Calculated properties

Within DFT-r2SCAN, LaRhPd (space group Imma) is found to have an energy above hull of 36 meV/atom, a cohesive energy of 5.25 eV/atom, a states at Fermi level of 0.57 per eV per atom, an unenhanced Sommerfeld coefficient of 3.99 mJ/(mol K²) and a density of 10.04 g/cm³.
Within DFT-r2SCAN, Au₅In₂Ga (space group P1) is found to have an energy above hull of 43 meV/atom, a cohesive energy of 3.25 eV/atom, a states at Fermi level of 0.33 per eV per atom, an unenhanced Sommerfeld coefficient of 6.16 mJ/(mol K²), a density of 13.62 g/cm³ and a formation energy with spin-orbit coupling of -0.157 eV/atom.
La₂RhCu₄Ga₃ (space group P-4m2) was studied in DFT-r2SCAN, where its energy above hull equals 101 meV/atom, its cohesive energy equals 4.16 eV/atom, its states at Fermi level equals 0.59 per eV per atom, its unenhanced Sommerfeld coefficient equals 13.8 mJ/(mol K²) and its density equals 7.77 g/cm³.
Within r2SCAN, harmonic, at constant volume, Ho₄PdZn₃ (space group P4/mmm) is found to have a harmonic heat capacity at 298 K by r2SCAN of 195.2 J/(mol K).
Bi₃ScO₆ (space group R-3) was studied in DFT-r2SCAN, where its vibrational entropy (50 K) equals 37 J/(mol K), its vibrational entropy (100 K) equals 95 J/(mol K), its vibrational entropy (200 K) equals 198 J/(mol K), its vibrational entropy (298 K) equals 277 J/(mol K), its vibrational entropy (600 K) equals 436 J/(mol K) and its vibrational entropy (1000 K) equals 560 J/(mol K).
Within r2SCAN+rVV10, Y₃MgIn₄Te₈ (space group R-3m) is found to have an energy above hull of 53 meV/atom, a cohesive energy of 3.84 eV/atom, a states at Fermi level of 0.21 per eV per atom, an unenhanced Sommerfeld coefficient of 8.0 mJ/(mol K²), a density of 5.77 g/cm³ and a formation energy with spin-orbit coupling of -0.995 eV/atom.
Within DFT-r2SCAN, Y₄Rh₃Zn (space group P4/mmm) is found to have an energy above hull of 33 meV/atom, a cohesive energy of 5.02 eV/atom, a states at Fermi level of 0.58 per eV per atom, an unenhanced Sommerfeld coefficient of 11.04 mJ/(mol K²) and a density of 7.37 g/cm³.
BaCu₂Si (space group P6₃/mmc) was studied in DFT-r2SCAN, where its energy above hull equals 0.0 meV/atom, its cohesive energy equals 3.92 eV/atom, its states at Fermi level equals 0.38 per eV per atom, its unenhanced Sommerfeld coefficient equals 3.60 mJ/(mol K²) and its density equals 5.72 g/cm³.
MgRuSb (space group P4/nmm) was studied in DFT-r2SCAN, where its energy above hull equals 0.0 meV/atom, its cohesive energy equals 3.88 eV/atom, its states at Fermi level equals 0.61 per eV per atom, its unenhanced Sommerfeld coefficient equals 4.29 mJ/(mol K²), its density equals 7.00 g/cm³ and its formation energy with spin-orbit coupling equals -0.360 eV/atom.
SrIr₆Ge₃Si (space group P-6m2) was studied in DFT-r2SCAN, where its energy above hull equals 0.0 meV/atom, its cohesive energy equals 6.09 eV/atom, its states at Fermi level equals 0.30 per eV per atom, its unenhanced Sommerfeld coefficient equals 7.8 mJ/(mol K²), its density equals 14.34 g/cm³ and its formation energy with spin-orbit coupling equals -0.527 eV/atom.
hcp Ca was studied in DFT-r2SCAN, where its lowest optical phonon at the zone centre (negative if imaginary) equals 70.49 cm⁻¹, its mean linear thermal expansion coefficient at 300 K equals 17.95 10⁻⁶/K, its thermal expansion coefficient across the c axis at 300 K equals 18.34 10⁻⁶/K, its thermal expansion coefficient along the c axis at 300 K equals 17.19 10⁻⁶/K, its mean Grüneisen parameter at 300 K equals 0.992 and its heat capacity at constant pressure at 300 K equals 25.54 J/(mol K). When Ca (Fm-3m) is measured, the linear thermal expansion coefficient is 22.3 10⁻⁶/K (298 K, CRC Handbook value), the linear thermal expansion coefficient is 22 10⁻⁶/K (below 300 C) and the linear thermal expansion coefficient is 22.3 10⁻⁶/K (273 to 673 K). When Ca (fcc, Fm-3m) is measured, the Grüneisen parameter is 1.09. When Ca (α, Fm-3m) is measured, the heat capacity is 6.26 cal/(mol K) (298.15 K).
TiPtPdZn (space group I-4m2) (on the lattice of ScPtPdZn) was studied in PBEsol+DMFT, where its electronic heat capacity coefficient γ equals 5.692 mJ/(mol K²).
Ni₂Zn₃Si (space group Fd-3m) was studied in DFT-r2SCAN, where its energy above hull equals 0.0 meV/atom, its cohesive energy equals 3.39 eV/atom, its states at Fermi level equals 0.28 per eV per atom, its unenhanced Sommerfeld coefficient equals 3.90 mJ/(mol K²) and its density equals 7.64 g/cm³.
Within PBEsol+DMFT, Ti2Ag3 (space group Cmcm) is found to have an electronic heat capacity coefficient γ of 27.355 mJ/(mol K²).
TiO(IO₃)₂ (space group Cmc2₁) was studied in r2SCAN+rVV10, where its isochoric heat capacity (50 K) equals 36 J/(mol K), its isochoric heat capacity (100 K) equals 86 J/(mol K), its isochoric heat capacity (200 K) equals 153 J/(mol K), its isochoric heat capacity (298 K) equals 189 J/(mol K), its isochoric heat capacity (600 K) equals 230 J/(mol K) and its isochoric heat capacity (1000 K) equals 242 J/(mol K).
Within r2SCAN+rVV10, Y₅CTe₄ (space group I4) is found to have an energy above hull of 40 meV/atom, a cohesive energy of 5.31 eV/atom, a states at Fermi level of 0.60 per eV per atom, an unenhanced Sommerfeld coefficient of 14.2 mJ/(mol K²), a density of 6.03 g/cm³ and a formation energy with spin-orbit coupling of -1.357 eV/atom.
the Ag₃Sn-based alloy with site fractions of 4/18 Au on the Ag sublattice and 2/6 Sb on the Sn sublattice was studied in DFT-r2SCAN, where its volume change on forming from the elements equals -5.86 %, its heat of formation equals -0.0163 eV/atom and its energy above competing phases equals 0.048 eV/atom.
Within DFT-r2SCAN, Th3Co3Sb4 (space group I-43d) is found to have an energy above hull of 67 meV/atom, a cohesive energy of 4.93 eV/atom, a states at Fermi level of 0.85 per eV per atom, an unenhanced Sommerfeld coefficient of 20.0 mJ/(mol K²), a density of 10.09 g/cm³ and a formation energy with spin-orbit coupling of -0.713 eV/atom.
Within r2SCAN+rVV10, melt-quenched amorphous Si₀.₁B₀.₃₅C₀.₅₅ (mass density 2.907 g cm⁻³) (remark: a learned potential made the glass) is found to have a vibrational entropy at 300 K of 0.794 k_B per atom and a zero-point energy of 136 meV/atom.
Within r2SCAN+rVV10, Tl₃MnHf₂Se₆ (space group C2/m) is found to have an energy above hull of 28 meV/atom, a cohesive energy of 4.37 eV/atom, a states at Fermi level of 0.31 per eV per atom, an unenhanced Sommerfeld coefficient of 8.6 mJ/(mol K²), a density of 8.08 g/cm³ and a formation energy with spin-orbit coupling of -1.000 eV/atom.
amorphous Si55B45 oxynitride with 10% N was studied in r2SCAN+rVV10 (remark: a learned potential made the glass), where its vibrational entropy at 300 K equals 1.61 k_B per atom and its zero-point energy equals 116 meV/atom.
Sc₄CoPd₂Zn (space group R-3m) was studied in DFT-r2SCAN, where its energy above hull equals 38 meV/atom, its cohesive energy equals 4.42 eV/atom, its states at Fermi level equals 0.59 per eV per atom, its unenhanced Sommerfeld coefficient equals 11.04 mJ/(mol K²) and its density equals 6.12 g/cm³.
Co₂Se₃ (space group P2₁/m) was studied in PBEsol+DMFT, where its electronic heat capacity coefficient γ equals 8.580 mJ/(mol K²).
Within DFT-r2SCAN, Zr₂NiP₂ (space group P6₃/mmc) is found to have an isochoric heat capacity (50 K) of 19.5 J/(mol K), an isochoric heat capacity (100 K) of 57.0 J/(mol K), an isochoric heat capacity (200 K) of 95.5 J/(mol K), an isochoric heat capacity (298 K) of 109.5 J/(mol K), an isochoric heat capacity (600 K) of 120.5 J/(mol K) and an isochoric heat capacity (1000 K) of 123.0 J/(mol K).